Crystal; Symmetry; System; experimental value; Functional; Remark; Result
antiperovskite Ca3BiN; Pm-3m; -; -; r2SCAN; -; "density 4.89 g/cm³; cohesive energy 3.88 eV/atom"
BInN2; I-42d; -; -; rev-vdW-DF2; doubtful; hole mass (harmonic mean over directions) 0.893 m_e
cesium hexachlorobismuthate(III); I4/m; -; -; r2SCAN+rVV10; -; net magnetic moment 0.00 μB/atom
Mg2Pt2SnSb; R3m; -; -; r2SCAN; -; formation energy -0.76 eV/atom
1T-titanium diselenide; -; atomically thin sheet, 3 layers; -; PBE+D3(BJ); -; cleavage energy 0.61 J/m2
TaSi3C4; P3m1; -; -; r2SCAN; -; volume 11.3 Å³/atom
rock-salt CaO; Fm-3m; -; volume = 13.95 Å³/atom (298 K, diffraction); r2SCAN+rVV10; -; volume 13.7 Å³/atom
RbCu3Br4; I222; -; -; r2SCAN+rVV10; -; volume 27.2 Å³/atom
CsPbPS4; P212121; -; -; PBEsol; -; formation energy -0.73 eV/atom
Cs2NaRhCl6; Fm-3m; -; -; HSE06; -; computed band gap 3.04 eV
InGeSbO6; P312; -; -; r2SCAN; -; "hole mass in the heaviest direction 17.64 mₑ; holes' distance to the next band at their edge 0.55 eV; least vertical distance from the electrons' band to the next, near its edge 4.38 eV; holes' least distance to the next band, among the states near their edge 0.02 eV"
U2SiSb; C2/m; -; -; r2SCAN; -; volume 26.6 Å³/atom
TiSnO4; P2/c; -; -; HSE06; -; computed least direct gap 4.58 eV
rutile titanium dioxide; P42/mnm; -0.5% biaxial strain in the (001) plane; unstrained TiO2 (rutile, P42/mnm): smallest direct gap = 3.2 eV; PBE0; -; computed smallest direct gap 4.087 eV
Li4CuCl3; Pm-3m; -; -; r2SCAN+rVV10; -; formation energy -1.34 eV/atom
ordered K0.5Na0.5GaTe2; I422; +2% uniaxial strain along [110]; -; MACE-MPA-0 (machine-learned potential); -; volume 32.1 Å³/atom
boron nitride; F-43m; +1% biaxial strain in the (110) plane; BN (hexagonal (h-BN), P63/mmc): smallest direct gap = 6.4 eV (film, 300 K, photocurrent spectroscopy); HSE06@PBE; -; computed smallest direct gap 10.30 eV
GaAs with Be impurities at 10^17.5 cm⁻³, grown at 750 °C under conditions corresponding to 0.8 on a scale from anion-poor (0) to anion-rich (1); -; -; -; HSE (33% exact exchange) defect energies in mass action; -; "log10 of the holes per cm³ 17.46; log10 of the solubility per cm³ 19.37; supersaturation -0.768 eV"
Nb3SnH; P42/mmc; -; -; r2SCAN; -; "density 8.57 g/cm³; energy above competing phases -48 meV/atom; cohesive energy 5.29 eV/atom; states at Fermi level 0.28 per eV per atom"
L12 scandium trialuminide; -; at 2.5 GPa; -; r2SCAN; -; "lowest optical phonon at the zone centre (negative if imaginary) 253.6 cm⁻¹; electron-phonon coupling constant λ 0.190; electrons' mean free path at 300 K 24.57 nm"
LuAl2; Fd-3m; on the lattice of LaAl2; -; PBEsol; -; "mean distance to the nearest neighbour 3.013 Å; mean distance from the Lu site to its 16 nearest neighbours 3.378 Å"
TlMnF4; C2/c; -; TlMnF4 (phase not stated): Curie-Weiss temperature = -7 K (powder, magnetic susceptibility); r2SCAN+U fit to orders; -; "magnon bandwidth by the fit to orders 18 meV; Curie-Weiss temperature by the fit to orders 71 K; spin-wave stiffness by the fit to orders 11 meV Å²"
RaBaHf2O6; P63/mmc; -; -; r2SCAN; -; "density 8.54 g/cm³; energy above competing phases 127 meV/atom; cohesive energy 6.81 eV/atom"
rocksalt scandium antimonide; -; -; -; PBE+SOC; -; "density of states within about 0.2 eV of the Fermi level 0.183 states/eV per atom; mean Fermi velocity 6.483 10⁵ m/s"
TaSiSb; P4/nmm; -; -; r2SCAN; -; bulk modulus 147 GPa
ordered Sn0.5Ge0.25Si0.25; P-4m2; +3% uniaxial strain along [001], other dimensions held; -; B3LYP; -; computed smallest direct gap 0.697 eV
LiPHF5; P-1; -; -; HSE06; -; computed band gap 10.07 eV
BaMgSn; P4/nmm; -; -; r2SCAN; -; volume 33.3 Å³/atom
Rb6HgSe4; P63mc; -; -; r2SCAN+rVV10; -; "largest coupling of a longitudinal thickness vibration 10.6 %; largest longitudinal piezoelectric strain coefficient 42.5 pC/N; largest longitudinal piezoelectric stress coefficient 0.41 C/m²; largest transverse coefficient e31,f of a clamped film 0.45 C/m²; largest longitudinal piezoelectric voltage coefficient 466.2 mV m/N; largest harvesting figure e31,f²/ε 2.7 GPa"
ordered Ta0.5Nb0.5N; P4/mmm; on the lattice of TaNbC2; -; LDA; doubtful; mean Fermi velocity 8.075 10⁵ m/s
Li3MnF7; R3m; -; -; r2SCAN+U; the magnetic order is undecided; "largest atomic moment 2.48 μB; magnetisation 0.00 T; lead of parallel spins over the best other order 0.0 meV per magnetic atom"
beta1-divanadium hydride; -; substitutional Cr impurity at the vanadium site, 1 in 24; -; PBE; -; "lattice constant a 4.414 Å; lattice constant b 2.962 Å; lattice constant c 4.439 Å; mean distance from the doped site to its nearest neighbour 1.756 Å; change in volume per atom -0.369 %"